Computed values

trititanium aluminide (20-21) [P6_3/mmc]/cadmium sulfide (110) [F-43m] by r2SCAN+rVV10 with HSE06 band edges (remark: this method failed a lab check: a barrier's change between two metals on one substrate) → n-type SBH -0.19 eV, p-type SBH 2.30 eV
CoFeMg2Ge2 (space group Ibam) by r²SCAN → shear modulus G 49.8 GPa, E 124 GPa, Poisson coefficient 0.25, crystallographic density D_x 5.35 g/cm^3, bulk modulus under hydrostatic loading 81.7 GPa, universal anisotropy 0.06
cassiterite (tin dioxide), Ca_Sn defect by r2SCAN with HSE06 band edges → ZPL of the conduction-band-to-defect transition (initial charge state -1) 1.34 eV, average phonon energy for electron capture in charge state -1 52 meV, classical CC-diagram barrier to nonradiative electron trapping by a defect of charge -1 0.02 eV
Zn3BeTe4 (space group I-42m) by GGA-PBEsol → lattice constant a 5.955 Å, unit cell dimension c 11.89 Å, crystallographic density D_x 5.636 g/cm^3, mean NN distance 2.513 Å
Ir5WSc2B2 (space group P4/mbm) by r²SCAN → principal EFG component V_zz at the B site -0.56 ×10²¹ V/m², magnitude of e²qQ/h at the B site 0.550 MHz, highest NQR transition frequency for B 0.275 MHz
orthorhombic lead hafnate (space group Pbam) by HSE06+D3 → calculated smallest direct band-gap energy E_g,dir 3.75 eV [measured: band gap = 3.4 eV (perovskite, optical measurement)]
Pd2CuO5 (space group C2/c) by r2SCAN+U → Curie–Weiss temperature 19 K
NbNiSr2O6 (space group I4/m) by r2SCAN+U → saturation magnetization 0.097 T, spin polarization at the Fermi level 100 %
kieserite-type NiSeO4·H2O by r2SCAN+U → formation energy per atom -1.06 eV per atom
Al4InBa2Ge3 (space group P-4m2) by r²SCAN → unscreened free-carrier plasma energy ħω_p 4.78 eV, minimum unscreened plasma energy over polarizations 1.31 eV, lowest bulk plasmon energy 12.31 eV, α_s (opaque sample) 39 %, luminous transmittance of a 10 nm thick film 19 %, bandwidth of hyperbolic dispersion 0.16 eV
LaUO2(CN2) (space group Cm) by r²SCAN → hole effective mass along [010] 10 m₀, valence-band hole effective mass at an angle of 4° to c 23 m₀
Al3Zn2La2 (space group C2/m) by r²SCAN → Al 3p PDOS per atom integrated over occupied states 2.5, centre of gravity of the occupied Al 3p states with respect to the Fermi energy -2.54 eV
Ga2RhV (space group P4/mmm) by r²SCAN → color coordinate L* 78, a* coordinate in CIELAB color space 0.00, colour coordinate b* 1, C*_ab 1
Sc5Cu4Ga (space group P4/mmm) by r²SCAN → bulk modulus 94 GPa
ZnSr2SbN (space group P2_1/m) by r2SCAN+rVV10 → mean force-constant self-term for Sr 82 N/m, mean force-constant self-term for Zn 142 N/m, mean force-constant self-term for Sb 101 N/m, mean force-constant self-term for N 134 N/m
In2Ba3GeSi (space group Imm2) by r²SCAN → bulk resistivity times mean free path along the axis where the product is largest 444 ×10⁻¹⁶ Ω m²
Cmce Ga(001) on I41/a CaZnF4(001) by r2SCAN+rVV10 (remark: this method failed a lab check: work of separation) → interface separation energy 0.30 J/m2
sillenite FeBi25O40 (space group P23) by r2SCAN+U (remark: the magnetic order is undecided) → net magnetization 0.08 μB/atom
Al2Ru (space group I4/mmm), -0.5% uniaxial strain along [001] by GGA-PBEsol → atomic volume 13.6 Å^3/atom
C12H12CdN12 (space group P-1) by r2SCAN+rVV10 → atomic volume 10.9 Å^3/atom [measured: volume = 11.64 Å³/atom (193 K, diffraction)]
C18H36La2O18S6(1-11) (space group P-1), terminated by HO (out of CH3O2S) over 2 H, C, CH, O, HOS, CO, CH2OS (out of CH3O2S) and H, from the bulk band edges by HSE → surface ionization potential 6.37 eV
TaNiTe5 (space group Cmcm) by r2SCAN+rVV10 → calculated band gap including spin-orbit coupling 0.00 eV
Ho5Si3B (space group P6_3/mcm) by r²SCAN → small-sphere absorption in water over the 400–700 nm range 17 μm²/μm³, small-sphere absorption in water over the 700–1350 nm range 6.9 μm²/μm³
ScYCa2Te4 (space group P2/m) by r2SCAN+rVV10 → formation energy per atom -1.65 eV per atom
AlReSi (space group I4mm) by RPA@r2SCAN → formation energy per atom -0.47 eV per atom
AlIn5YN7 (space group R3m) by r²SCAN → calculated lowest direct bandgap 1.169 eV
BaFe4O7 (space group P63/m), (0001) surface, ending in Fe over 3 O and, on the other side, ending in BaO over Fe by r2SCAN+U → surface energy averaged over both terminations 1.07 J/m2, onset of empty surface states below the bulk CB edge 0.71 eV, mean surface stress (f_xx + f_yy)/2 (tension positive) 0.8 N/m
MnMg6Se8 (space group Fm-3m) by r²SCAN (remark: may be too low, without LO-TO splitting) → maximum phonon frequency 337 cm-1
In2MgSc3 (space group C2/m) by r²SCAN → atomic volume 22.4 Å^3/atom
Bi6ZnO15P2 (space group C2), Fe_Zn defect by HSE → (+1/+2) charge transition level above the VBM 0.07 eV, (+1/+2) charge transition level below the CBM 3.99 eV, (0/+1) charge transition level above the VBM 2.45 eV, (0/+1) charge transition level below the CBM 1.61 eV, (-1/0) charge transition level above the VBM 3.76 eV, (-1/0) charge transition level below the CBM 0.30 eV
GaAu4Mg3 (space group P4/mmm) by r²SCAN → Au 5d partial density of states at the Fermi level per eV per Au atom 0.054, Ga 4s partial density of states at the Fermi level per eV per Ga atom 0.093, Ga 4p partial density of states at the Fermi level per eV per Ga atom 0.41
Ca3SeS2 (space group P-3m1), at 600 K by r²SCAN → κ_L along a in a single 100 nm grain 4.0 W m⁻¹ K⁻¹, lattice thermal conductivity along the b axis within a single 100 nm grain 4.0 W m⁻¹ K⁻¹, lattice thermal conductivity along the c axis within a single 100 nm grain 3.1 W m⁻¹ K⁻¹